When a (01-18)-oriented rhombohedral ordered Mg0.5Hg0.5Se surface (R3m) (top layer HgSe (out of MgHgSe2), then MgHgSe2 and, on the other side, top layer MgSe (out of MgHgSe2), then MgHgSe2) is calculated with r²SCAN+rVV10, the mean surface energy is 0.50 J/m² and the mean tensile surface stress averaged over directions is 0.2 N/m. When VOF (P2/m) is calculated with r²SCAN+U, the electron density of states mass is 1.7 m_e, the effective density of conduction states at 300 K is 5.6e+19 per cm³, the distance to the next conduction band of its spin is 0.03 eV, the distance to the conduction bottom of the other spin is 1.22 eV, the hole mass is 1.7 m_e and the hole density of states mass is 1.1 m_e. When Fe2SiB2 (P4/mbm) is calculated with r2SCAN, the density is 6.32 g/cm³, the energy above competing phases is 137 meV/atom, the cohesive energy is 5.38 eV/atom and the states at Fermi level is 0.33 per eV per atom. When cubic Au2NOTi6 (Fm-3m) is calculated with r2SCAN, the states at Fermi level with spin-orbit coupling is 0.43 per eV per atom. We ran PBEsol on rhombohedral Ti3W2 (R-3m) and found that its lowest optical phonon at the zone centre (negative if imaginary) is 116.7 cm⁻¹. We ran r2SCAN on tetragonal F5RbTl4 (I4/m) and found that its nearest neighbours (Tl–F) is 2.72 Å and its nearest neighbours (Rb–F) is 2.79 Å. We ran PET-OMat-S (machine-learned potential) on an Ag_Ru center (site 2 of 3) in rhombohedral Mn3Ru3V2 (R3m) (1 in 12) and found that its substitution energy is 1.74 eV. We ran r2SCAN on monoclinic CuGa2Pt8 (C2/m) and found that its resistivity times mean free path along worst axis is 16.2 ×10⁻¹⁶ Ω m². When tetragonal F6HgNaRb2 (I4/mmm) is calculated with r2SCAN, the energy above hull is 0.0 meV/atom, the cohesive energy is 3.18 eV/atom, the density is 4.99 g/cm³ and the formation energy with spin-orbit coupling is -2.357 eV/atom. We ran r²SCAN with HSE06 band edges on a V_Sb center in orthorhombic AsO5Sb (P2_12_12_1) (in the growth that favours it most) and found that its formation energy with Fermi level at valence band top (charge -4) is 22.05 eV and its formation energy with Fermi level at valence band top (charge -5) is 26.53 eV. We ran r²SCAN+rVV10 on rhombohedral MnPt3Te8 (R-3m) and found that its magnetisation is 0.12 T and its spin polarisation at Fermi level is 25 %. We ran LDA on tetragonal AsFe2 (P4/nmm) and found that its net magnetic moment is 1.21 μB/atom. When BaIn2F8 (C2/m) is calculated with r2SCAN, the formation energy is -3.22 eV/atom. We ran PET-OMat-S (machine-learned potential) on orthorhombic Cd3SSeTe (Imm2) and found that its formation energy is -0.56 eV/atom. When monoclinic Bi7F11O5 (C2) is calculated with GW (G0W0 from r²SCAN), the computed band gap is 6.03 eV. Experimentally, Bi7F11O5 (C2) has a band gap of 4.05 eV (UV-vis diffuse reflectance). We ran r2SCAN on monoclinic BiF7Si (P2_1) (remark: signs depend on the cell's orientation) and found that its second-harmonic coefficient (d22) is -0.32 pm/V, its second-harmonic coefficient (d16) is 0.23 pm/V, its second-harmonic coefficient (d14) is 0.07 pm/V and its second-harmonic coefficient (d23) is 0.06 pm/V.